Q: What does r²SCAN give for KLaAs (Imm2) (at 6 GPa)?
A: The average volume per atom is 27.6 Å³/atom.

Task: estimate the HSE06 result for Cu3(OH)2F4 (P21/c).
Answer: electronic part of the relative permittivity (ε_el) 2.69, refractive index n 1.64, optical anisotropy Δn 0.082, R (below E_g) 0.059 and high-frequency polarizability α_∞ 9.56 Å³ per formula unit

Q: What does r2SCAN + spin-orbit coupling give for CdInAsS (R3m, #160) (remark: The undoped crystal's own electrons and holes change the coefficient by 10 μV/K or more up to 10¹⁸ per cm³ at 600 K and up to 10¹⁹ at 900 K, and the second set's often at heavier doping and lower temperature too. Those values, of which some even have their sign reversed, hang on the gap, and on giving electrons and holes the same relaxation time. r2SCAN usually makes a gap too narrow. HSE06 gives these bands a gap of 0.80 eV)?
A: The Seebeck coefficient at zero doping and 300 K with 1/τ(E) ∝ DOS(E) is -774 uV/K, the Seebeck coefficient at zero doping and 600 K with 1/τ(E) ∝ DOS(E) is -396 uV/K and the Seebeck coefficient at zero doping and 900 K with 1/τ(E) ∝ DOS(E) is -262 uV/K.

Q: What does r²SCAN give for HfZr4C5 (I4/mmm, #139)?
A: The rigidity modulus is 176 GPa, the modulus of elasticity in tension is 423 GPa, the Poisson's ratio is 0.20, the density is 7.73 g/cm3, the bulk modulus B is 234 GPa and the A_U is 0.01.

Task: estimate the r2SCAN+rVV10 result for amorphous Si65H19N16 at 2.004 g/cm³ (remark: a learned potential made the glass).
Answer: modulus of elasticity in tension 83.105 GPa, mean coordination number (MCN) 3.755, mean nearest-neighbour bond distance 2.179 Å, energy of formation ΔE_f -0.077 eV per atom and mean normal stress (positive in compression) -2.411 GPa

Task: estimate the r²SCAN result for CaLa2GeO6 (R-3, #148).
Answer: electronic part of the relative permittivity (ε_el) 4.33, ionic dielectric constant 21.7, refractive index n 2.08, optical anisotropy Δn 0.068, R (below E_g) 0.123 and high-frequency polarizability α_∞ 16.5 Å³ per formula unit

Q: What does PBEsol+DMFT give for GdMnFeSi2 (I-4m2) (remark: 4f levels left out)?
A: The calculated E_gap is 0.00 eV.

Q: What does rigid-ion Morse (force field) give for zinc metasilicate (ZnSiO3) (R3c, #161)?
A: The bulk modulus is 190 GPa.
When ZnSiO3 (high-pressure P21/c clinopyroxene) is measured, the bulk modulus is 68 GPa (K0 of high-pressure phase).

Task: estimate the an estimate of Ce³⁺'s light (PBEsol ΔSCF and a learned potential's force constants, scaled to measurement) result for BaSrLaAlS5 (Ima2, #46).
Answer: estimated photon energy of 5d → 4f emission from trivalent cerium 2.60 eV

Q: What does r2SCAN + spin-orbit coupling give for Ag3Mn3VS8 (R-3m, #166)?
A: The orbital moment per Ag atom (M ∥ c) is 0.009 μB, the orbital moment per Mn atom (M ∥ c) is -0.001 μB, the orbital moment per V atom (M ∥ c) is -0.042 μB, the orbital contribution to the Ag magnetic moment with spins oriented along the a axis is 0.012 μB, the orbital contribution to the Mn magnetic moment with spins oriented along the a axis is -0.002 μB and the orbital contribution to the V magnetic moment with spins oriented along the a axis is -0.035 μB.

Q: What does r²SCAN give for Sc3NbAl8 (R3m, #160)?
A: The C11 is 229 GPa, the C12 is 45.1 GPa, the C13 is 50.0 GPa, the C33 is 221 GPa, the C44 is 96.2 GPa and the C14 is 5.1 GPa.

Q: What does r2SCAN+rVV10 give for Na2TlBiBr6 (R3, #146)?
A: The E above hull is 33 meV per atom, the cohesive energy of the solid is 2.83 eV per atom, the density is 4.74 g/cm3 and the formation enthalpy with spin-orbit coupling is -1.166 eV per atom.

Task: estimate the HSE06 + spin-orbit coupling result for electrons in Na4P2S6 (C2/m).
Answer: S (900 K, doping 1e+18 cm⁻³) -630 uV/K, S (900 K, doping 1e+19 cm⁻³) -433 uV/K, S (900 K, doping 1e+20 cm⁻³) -245 uV/K and S (900 K, doping 1e+21 cm⁻³) -93 uV/K

Q: What does B3LYP give for Fe3Al2Si4 (Cmcm, #63)?
A: The formation energy from the elements is 0.04 eV per atom.

Task: estimate the r2SCAN with HSE06 band edges result for an yttrium dopant on a strontium site in strontium aluminum fluoride (SrAlF5) (P21/c, #14) (site 4e at 0.26 0.72 0.54, in the growth that favours it most).
Answer: formation energy in the +1 charge state with the Fermi level at the valence band maximum -6.05 eV, formation energy in the 0 charge state with the Fermi level at the valence band maximum 2.73 eV and formation energy in the -1 charge state with the Fermi level at the valence band maximum 12.42 eV

Q: What does r²SCAN give for Mg6Pd2Sn (Immm, #71)?
A: The Fermi-level DOS including spin-orbit effects is 0.37 per eV per atom.

Task: estimate the GGA-PBEsol result for a neutral indium vacancy (site 1 of 2) in In2AlP3 (P21, #4) (24-atom cell).
Answer: mean outward displacement of first-shell atoms from the defect site -0.179 Å and largest host-atom relaxation distance 0.302 Å

Q: What does r²SCAN give for Ga2SiO5 (Cmc21, #36)?
A: The net magnetization is 0.00 μB/atom.

Q: What does r²SCAN give for Hf3Fe8In (R3m, #160)?
A: The calculated E_gap is 0.00 eV.

Q: What does r2SCAN+rVV10 give for RbTlSb (C2/m, #12)?
A: The DOS(E_F) is 0.16 per eV per atom.

Task: estimate the r²SCAN result for BaIn(BF4)F2 (P1, #1) (remark: signs depend on the cell's orientation).
Answer: piezoelectric stress coefficient e31 -0.21 C/m², piezoelectric stress coefficient e32 -0.15 C/m², piezoelectric stress coefficient e33 0.13 C/m², piezoelectric stress coefficient e34 -0.07 C/m², piezoelectric stress coefficient e35 0.10 C/m² and piezoelectric stress coefficient e36 -0.06 C/m²

Task: estimate the r²SCAN result for YGe3 (Cmcm, #63) (+2% uniaxial strain along [010], other dimensions held).
Answer: lowest zone-center optical phonon frequency (negative if imaginary) 57.80 1/cm

Q: What does HSE06 give for an aluminum vacancy in Al2SbAs (P-4m2, #115) (remark: further charges may be stable)?
A: The free-to-bound emission linewidth at 300 K (electron capture in charge state 0) is 0.36 eV.

Q: What does r²SCAN give for Ba3Au4Zn2Al2 (P-3m1, #164)?
A: The 400–700 nm absorption cross section per volume of a sphere in water in the small-particle limit is 25 μm²/μm³ and the 700–1350 nm absorption cross section per volume of a sphere in water in the small-particle limit is 6.7 μm²/μm³.